compound, space group, system, method, remark, atomic volume [Å³ per atom], measured
fcc elemental rhodium, -, +1% (110) biaxial strain, SevenNet-0 (machine-learned potential), -, 14.4, unstrained Rh (Fm-3m): volume = 13.75 Å³/atom (diffraction)
ordered Hg0.5Zn0.5SnSb2, Aem2, -, PBEsol, -, 32.8, -
quaternary Heusler FeCoRuSi, -, -, r2SCAN+rVV10, -, 11.8, -
Mn3ZnN antiperovskite, -, -, mBEEF, -, 12.3, volume = 11.88 Å³/atom (diffraction)
Al1 Cu2 Ta1, P4/mmm, -, HSE06, -, 14.0, -
Cu1 Pt2 Si1, C2/m, -, r2SCAN, -, 13.6, -
Br4 Ca1 Tl2, C2/m, -, LDA, doubtful: it relaxed to a cell whose proportions differ from the given one's by over 8%, 30.9, -
ordered In1.5Ga0.5O3, Ia-3, -, r2SCAN, -, 12.3, -